Calculations on CaMg2Se3 (Immm) with DFT-PBEsol yield a calculated Eg (direct) of 2.178 eV.
With DFT-HSE06, we obtain for the scandium indium gallium oxide Sc2InGaO6 (P-3m1) (-3% [0001] uniaxial strain, lateral dimensions fixed) a calculated Eg (direct) of 3.861 eV, a strain energy per atom of 10.38 meV atom⁻¹ and a uniaxial stress (tension positive) of -8.880 GPa.
With HSE06+D3(BJ), we obtain for SnHf2S4Se2 (Cm) a calculated Eg (direct) of 1.403 eV, a hole effective mass mh* harmonically averaged over directions of 0.529 m_e, a Voigt–Reuss–Hill shear modulus of 25.94 GPa, an E_Hill of 64.38 GPa and a Hill-averaged Poisson ratio of 0.241.
Calculations on GaAl2N3 (Imm2) (at 10 GPa) with DD-PBE0 yield a calculated Eg (direct) of 5.175 eV. When GaAl2N3 (alloy, P63mc) is measured, the band gap is 4.87 eV (film, optical transmittance and reflectance).
With QSGW, we obtain for TlCs2PO4 (Imm2) a calculated Eg (direct) of 6.938 eV and a median energy of optical excitations of 14.00 eV.
Calculations on the (110) surface of Mg3BN3 (P4/mmm) (10.9 Å film) with DFT (LDA) yield a calculated Eg (direct) of 0.823 eV.
Calculations on ZnCdSr2O2Se2 (P3m1) (same cell size and shape as Sr2CdZnO2S2) with DFT-HSE06 yield a calculated Eg (direct) of 2.786 eV, a hole effective mass mh* harmonically averaged over directions of 0.468 m_e, a Voigt–Reuss–Hill shear modulus of 29.89 GPa, an E_Hill of 79.75 GPa, an elastic stiffness coefficient c11 of 126.1 GPa and an elastic stiffness coefficient c12 of 69.20 GPa.
With DFT-PBEsol, we obtain for the strontium titanium tin oxide Sr3Ti2SnO9 (P-3m1) a calculated Eg (direct) of 2.700 eV.
With HSEsol, we obtain for a two-dimensional crystal of GaB3N2P2 (uniaxial strain of -1% in the sheet plane, transverse to the shortest primitive vector) a calculated Eg (direct) of 3.109 eV.
With SCAN0, we obtain for C24H28N2O4 (C2/c) a calculated Eg (direct) of 3.249 eV.
With DFT-r2SCAN, we obtain for the Ta-Pt-Al compound TaPtAl (F-43m) ([110] axis strained uniaxially by -2.4%) a calculated Eg (direct) of 0.495 eV.
With rSCAN, we obtain for Bi2AgS3Cl (P21/m) (under biaxial strain of -1% in the (001) plane) a calculated Eg (direct) of 1.561 eV.